DFT results

Compound	Space group	System	Theory	Result	expt.
Pt₂CuZn	P4/mmm, No. 123	-	r²SCAN	crystal density 15.61 g/cc; formation energy ΔEcp relative to the most competing phases 2 meV per atom; cohesive energy of the solid 4.60 eV atom⁻¹; total density of states (TDOS) at EF 0.35 per eV per atom	-
BeZnS₂	P4̄m2, No. 115	-0.5% [100] uniaxial strain	PBEsol	ν_VRH 0.277; isotropic aggregate VP 6.592 km s⁻¹; aggregate shear-wave velocity VS 3.660 km s⁻¹; θD from elastic constants 476.7 K	-
Na₄CuO₄	C2/m, No. 12	-	r²SCAN	calculated lowest direct bandgap 0.33 eV	-
Al2PAs	P-4m2	+2% biaxial strain in the (001) plane, other dimensions held	r²SCAN	electron effective mass m* 0.30 m_e	-
Hf₂ZrNbN₄	I4̄m2, No. 119	-	r²SCAN	volume per atom 11.5 Å3/atom	-
LaY₂B₆C₃	R3̄m, No. 166	-	r²SCAN	crystal density 4.88 g/cc; formation energy ΔEcp relative to the most competing phases 18 meV per atom; total density of states (TDOS) at EF 0.23 per eV per atom	-
EuMgPd	Pnma	-	PBE	magnetic moment per atom 2.34 μ_B/atom	-
HgCl	Fdd2, No. 43	-	HSE06	calculated Eg 3.56 eV	HgCl (I4/mmm): band gap 3.5 eV
K₃Nb₂Cl₁₅	C2, No. 5	-	r²SCAN+rVV10	crystal density 2.44 g/cc; cohesive energy of the solid 3.46 eV atom⁻¹	-
MgAu₂O₄	I4₁/a, No. 88	-	r²SCAN+rVV10	calculated Eg 1.84 eV	-
hcp Mg	-	-	PBEsol	electronic DOS in a window of about ±0.2 eV centered on the Fermi energy 0.427 states/eV per atom; GH 20.39 GPa; E_Hill 51.90 GPa; elastic stiffness constant C11 65.74 GPa; elastic stiffness constant C12 26.62 GPa; elastic stiffness constant C13 21.78 GPa	shear modulus 16.7 GPa (polycrystal), Young's modulus 44 GPa (hcp, 293 K), C11 59.74 GPa (single crystal, 298 K, adiabatic, ultrasonic pulse), C12 25.7 GPa (hexagonal, single crystal, 298 K, adiabatic), C13 21.7 GPa (experimental value quoted from the AIP Handbook)
ZnBe₂F₆	C2, No. 5	-	r²SCAN	clamped-ion dielectric permittivity ε(∞) 1.88; minimum optical phonon frequency at q = 0 80 cm-1; highest phonon frequency at Γ with the non-analytical term correction 965 cm-1; summed width of the hyperbolic frequency windows 319 cm-1	-